First-principles data

Crystal  Space group  System  Functional  Bulk modulus [GPa]  experiment
tetragonal SrFeRhGe2  I-4m2  -  r2SCAN meta-GGA  78  -
Aurivillius-phase strontium bismuth tantalate  Cmc2_1  -  r2SCAN meta-GGA  87  -
trigonal ZrTiSe3Te  P3m1  -  rVV10  34  -
triclinic BaAg(SO4)2  P-1  -  r2SCAN meta-GGA  52  -
tetragonal CaMg2Pt2  I4/mmm  -  r2SCAN meta-GGA  81  -
β-PrZnPO  R-3m  -  r2SCAN meta-GGA  103  -
rhombohedral MgY2HfO6  R-3  -  r2SCAN meta-GGA  120  -
UO3  Pm-3m  -  r2SCAN meta-GGA  162  -
Sr3SiO  Imma  -  PET-OMAD-S (machine-learned potential)  49  -
Y2Ru2B2C  C2/m  -  r2SCAN meta-GGA  139  -
orthorhombic Ba2Sc2O5  Pbam  -  r2SCAN meta-GGA  108  -
TiMnGa2  P4/mmm  -  r2SCAN meta-GGA  105  -
orthorhombic Pt5IrGe2Si  Amm2  -  DFT (PBEsol)  210  -
triclinic C30H20Cd3N14S12  P-1  -  r²SCAN+rVV10  14  -
tetragonal EuRhSi  P4/nmm  -  r2SCAN meta-GGA  60  -
LTT Nd2NiO4  -  -  r²SCAN+U  147  -
hexagonal Y3Cu11Si4  P6_3/mmc  -  r2SCAN meta-GGA  127  -
SrCa6Rh  C2/c  -  r2SCAN meta-GGA  17  -
triclinic HfNbO3N  P-1  -  r2SCAN meta-GGA  222  -
HfVGe  I4/mmm  -  DFT (PBEsol)  167  -
tetragonal Li2Pd2H  P4/mmm  -  DFT (PBEsol)  84  -
hexagonal HfMo2  P6_3/mmc  -  r2SCAN meta-GGA  205  -
AgCrSe2  P63/mmc  -  r2SCAN meta-GGA  63  AgCrSe2 (R3m): bulk modulus = 57.8 GPa (roughly, at room temperature, from ultrasonic speeds of sound)
tetragonal CuZn2GaTe4  I-4  -  r²SCAN+rVV10  55  -
monoclinic Bi2NiMn2O8  C2/m  -  r²SCAN+U+rVV10  144  -
trigonal TiFe2P2  P-3m1  -  r2SCAN meta-GGA  120  -
cubic TaNb2Ru  F-43m  -  r2SCAN meta-GGA  225  -
rhombohedral Ga7PAs4Sb2  R3m  keeping the In7PAs4Sb2 lattice  DFT (PBEsol)  19  -
monoclinic Mn5C2  C2/c  -  r2SCAN meta-GGA  139  -
tetragonal LaMn2Al2B  P4/mmm  -  r2SCAN meta-GGA  91  -
SrZnGa2Sn  Imm2  -  DFT (PBEsol)  54  -
tetragonal W2AlB2  P4/mbm  -  r2SCAN meta-GGA  304  -